First-principles data

compound; symmetry; case; theory; remark; result; measured
KAg3Au2; P6/mmm; -; r2SCAN, harmonic, at constant volume; -; harmonic heat capacity at 298 K by r2SCAN 146.4 J/(mol K); -
hexagonal Sc2Pd12Ge7 (scandium palladium germanide); P-6; -; DFT-r2SCAN; -; "formation energy relative to the convex hull 23 meV per atom; cohesive energy 4.65 eV per atom; N(EF) 0.29 per eV per atom; unenhanced Sommerfeld coefficient γ 14.3 mJ/(mol K²); crystal density 9.29 g cm⁻³"; -
TaPd; P4/nmm; -; PET-OMAD-S (machine-learned potential); -; "lowest q = 0 optical phonon frequency ν_opt (minus sign if imaginary) 121.8 cm⁻¹; linear CTE α_avg (300 K) 7.910 10⁻⁶/K; mode-averaged Grüneisen parameter at T = 300 K 2.039; constant-pressure heat capacity at 300 K 48.68 J/(mol K); S(298.15 K) 74.32 J/(mol K)"; -
trigonal Ba3LaBi2O9 (barium lanthanum bismuth oxide); P-3m1; -; DFT-r2SCAN; -; "formation energy relative to the convex hull 49 meV per atom; cohesive energy 5.03 eV per atom; N(EF) 0.13 per eV per atom; unenhanced Sommerfeld coefficient γ 4.8 mJ/(mol K²); crystal density 7.18 g cm⁻³; ΔHf (incl. SOC) -2.288 eV per atom"; -
amorphous Si36Al35Hf29 oxide; -; -; r2SCAN+rVV10; a learned potential made the glass; "lattice vibrational entropy at 300 K 1.89 k_B per atom; zero-point vibrational energy (ZPVE) 89.0 meV per atom"; -
CsCl-type GdAl; Pm-3m; -; DFT-r2SCAN; -; "formation energy relative to the convex hull 71 meV per atom; cohesive energy 4.21 eV per atom; N(EF) 0.20 per eV per atom; unenhanced Sommerfeld coefficient γ 0.94 mJ/(mol K²); crystal density 6.37 g cm⁻³"; density 5.937 g/cm³ (cubic, X-ray density)
orthorhombic Nd2TiO5; -; -; DFT-r2SCAN; -; "heat capacity at constant volume (50 K) 24.8 J/(mol K); heat capacity at constant volume (100 K) 66.4 J/(mol K); heat capacity at constant volume (200 K) 127.2 J/(mol K); heat capacity at constant volume (298 K) 156.8 J/(mol K); heat capacity at constant volume (600 K) 186.4 J/(mol K); heat capacity at constant volume (1000 K) 194.4 J/(mol K)"; -
rhombohedral Ni2MnTi3(PO4)6; R3; -; r2SCAN+U; -; "heat capacity at constant volume (50 K) 76 J/(mol K); heat capacity at constant volume (100 K) 227 J/(mol K); heat capacity at constant volume (200 K) 450 J/(mol K); heat capacity at constant volume (298 K) 587 J/(mol K); heat capacity at constant volume (600 K) 778 J/(mol K); heat capacity at constant volume (1000 K) 846 J/(mol K)"; -
3R-NbSe2; -; -0.5% biaxial strain in the (0001) plane; PBEsol+DMFT; -; electronic specific heat coefficient 7.809 mJ/(mol K²); NbSe2 (P63/mmc): Sommerfeld coefficient 19.08 mJ/(mol K²) (from 0.6 to 10 K, by relaxation calorimetry, on a single crystal)
trigonal MnGeTeO6; P312; -; r2SCAN+U; -; "phonon entropy at 50 K 7.2 J/(mol K); phonon entropy at 100 K 32.4 J/(mol K); phonon entropy at 200 K 93.6 J/(mol K); phonon entropy at 298 K 150.3 J/(mol K); phonon entropy at 600 K 279.9 J/(mol K); phonon entropy at 1000 K 387.9 J/(mol K)"; -
SrLaGa3O7; Cmm2; -; DFT-r2SCAN; -; "phonon entropy at 50 K 24 J/(mol K); phonon entropy at 100 K 79 J/(mol K); phonon entropy at 200 K 185 J/(mol K); phonon entropy at 298 K 270 J/(mol K); phonon entropy at 600 K 451 J/(mol K); phonon entropy at 1000 K 596 J/(mol K)"; -
Ti2Co; I4/mmm; -1.2% uniaxial strain along [110]; PBEsol+DMFT; -; electronic specific heat coefficient 8.472 mJ/(mol K²); Ti2Co (Fd-3m): Sommerfeld coefficient 5.85 mJ/(mol K²) (by heat capacity, on a single crystal)
tetragonal Y-Pd-Au compound YPd2Au4; I4/mmm; -; DFT-r2SCAN; -; "formation energy relative to the convex hull 38 meV per atom; cohesive energy 4.22 eV per atom; N(EF) 0.44 per eV per atom; unenhanced Sommerfeld coefficient γ 7.35 mJ/(mol K²); crystal density 14.04 g cm⁻³; ΔHf (incl. SOC) -0.513 eV per atom"; -
monoclinic Mg-In compound MgIn4; C2; -; DFT-r2SCAN; -; "cohesive energy 2.29 eV per atom; N(EF) 0.43 per eV per atom; unenhanced Sommerfeld coefficient γ 5.10 mJ/(mol K²); crystal density 6.19 g cm⁻³"; -
hexagonal BaRh3Ge2 (barium rhodium germanide); P6/mmm; -; PBEsol+DMFT; -; electronic specific heat coefficient 3.684 mJ/(mol K²); -
monoclinic Sr2CoPtO6 (strontium cobalt platinum oxide); P21/c; -; r2SCAN+U; -; "formation energy relative to the convex hull 26 meV per atom; N(EF) 0.38 per eV per atom; unenhanced Sommerfeld coefficient γ 9.1 mJ/(mol K²); crystal density 7.19 g cm⁻³; ΔHf (incl. SOC) -1.870 eV per atom"; -
orthorhombic BaY2MgO5 (barium yttrium magnesium oxide); Immm; -; DFT-r2SCAN; -; "heat capacity at constant volume (50 K) 32.4 J/(mol K); heat capacity at constant volume (100 K) 84.6 J/(mol K); heat capacity at constant volume (200 K) 153.0 J/(mol K); heat capacity at constant volume (298 K) 183.6 J/(mol K); heat capacity at constant volume (600 K) 212.4 J/(mol K); heat capacity at constant volume (1000 K) 219.6 J/(mol K)"; -
cubic FrMo2O6 (francium molybdenum oxide); Fd-3m; -; r2SCAN+U; -; "formation energy relative to the convex hull 46 meV per atom; N(EF) 0.09 per eV per atom; unenhanced Sommerfeld coefficient γ 1.89 mJ/(mol K²); crystal density 6.14 g cm⁻³; ΔHf (incl. SOC) -2.023 eV per atom"; -
cubic BaMg4Mn6O15 (barium magnesium manganese oxide); Im-3m; -; r2SCAN+U; -; "heat capacity at constant volume (50 K) 52 J/(mol K); heat capacity at constant volume (100 K) 156 J/(mol K); heat capacity at constant volume (200 K) 374 J/(mol K); heat capacity at constant volume (298 K) 491 J/(mol K); heat capacity at constant volume (600 K) 603 J/(mol K); heat capacity at constant volume (1000 K) 632 J/(mol K)"; -
cubic NiCo2Te4 (nickel cobalt telluride); Fd-3m; -; DFT-r2SCAN; -; "formation energy relative to the convex hull 0.0 meV per atom; cohesive energy 3.49 eV per atom; N(EF) 0.32 per eV per atom; unenhanced Sommerfeld coefficient γ 5.25 mJ/(mol K²); crystal density 7.78 g cm⁻³; ΔHf (incl. SOC) -0.171 eV per atom"; -
tetragonal Ti-Pd-Bi compound Ti4PdBi2; I4/mcm; -; DFT-r2SCAN; -; "formation energy relative to the convex hull 21 meV per atom; cohesive energy 4.24 eV per atom; N(EF) 0.65 per eV per atom; unenhanced Sommerfeld coefficient γ 10.71 mJ/(mol K²); crystal density 8.28 g cm⁻³; ΔHf (incl. SOC) -0.297 eV per atom"; -
BaAg2GeSe2S2; C2; -; r2SCAN+rVV10; -; "heat capacity at constant volume (50 K) 87.2 J/(mol K); heat capacity at constant volume (100 K) 139.2 J/(mol K); heat capacity at constant volume (200 K) 176.8 J/(mol K); heat capacity at constant volume (298 K) 188.0 J/(mol K); heat capacity at constant volume (600 K) 196.8 J/(mol K); heat capacity at constant volume (1000 K) 198.4 J/(mol K)"; -
tetragonal YPdPtSi2 (yttrium palladium platinum silicide); P4/nmm; -; DFT-r2SCAN; -; "formation energy relative to the convex hull 0.0 meV per atom; cohesive energy 5.73 eV per atom; N(EF) 0.42 per eV per atom; unenhanced Sommerfeld coefficient γ 4.90 mJ/(mol K²); crystal density 8.65 g cm⁻³; ΔHf (incl. SOC) -1.085 eV per atom"; -
SrCrZr2N4; Cmcm; -; DFT-r2SCAN; -; "formation energy relative to the convex hull 56 meV per atom; cohesive energy 5.92 eV per atom; N(EF) 0.31 per eV per atom; unenhanced Sommerfeld coefficient γ 5.92 mJ/(mol K²); crystal density 5.98 g cm⁻³"; -
trigonal Cu2InCrO4 (copper indium chromium oxide); P-3m1; -; r2SCAN+U; -; "phonon entropy at 50 K 16.8 J/(mol K); phonon entropy at 100 K 50.4 J/(mol K); phonon entropy at 200 K 116.8 J/(mol K); phonon entropy at 298 K 172.8 J/(mol K); phonon entropy at 600 K 293.6 J/(mol K); phonon entropy at 1000 K 391.2 J/(mol K)"; -
cubic Fe3GaN (iron gallium nitride); Pm-3m; -; PBEsol+DMFT; -; electronic specific heat coefficient 57.55 mJ/(mol K²); -
zinc-blende GaBi; -; -; DFT-r2SCAN; -; "linear CTE α_avg (300 K) 6.988 10⁻⁶/K; mode-averaged Grüneisen parameter at T = 300 K 0.713; constant-pressure heat capacity at 300 K 48.56 J/(mol K); S(298.15 K) 89.44 J/(mol K)"; -
hexagonal VMoP2 (vanadium molybdenum phosphide); P-6m2; -; PBEsol+DMFT; -; electronic specific heat coefficient 5.816 mJ/(mol K²); -
monoclinic Ba-Rh-Ga compound Ba2RhGa2; C2/m; -; DFT-r2SCAN; -; "formation energy relative to the convex hull 84 meV per atom; cohesive energy 3.54 eV per atom; N(EF) 0.62 per eV per atom; unenhanced Sommerfeld coefficient γ 7.30 mJ/(mol K²); crystal density 5.96 g cm⁻³"; -
tetragonal MoSi2C3; I-4m2; -; PBEsol+DMFT; -; electronic specific heat coefficient 10.338 mJ/(mol K²); -
CuCd2GaTe4; I-4; -; r2SCAN, harmonic; -; "upper-to-lower edge frequency ratio of the lowest phonon band gap (r2SCAN, 1 if no gap) 1.15; zero-point energy (r2SCAN) 21.2 meV per atom; r2SCAN vibrational entropy at 298 K 352.0 J/(mol K)"; -
cubic Ni2CoSi (nickel cobalt silicide); F-43m; -; PBEsol+DMFT; -; electronic specific heat coefficient 8.864 mJ/(mol K²); -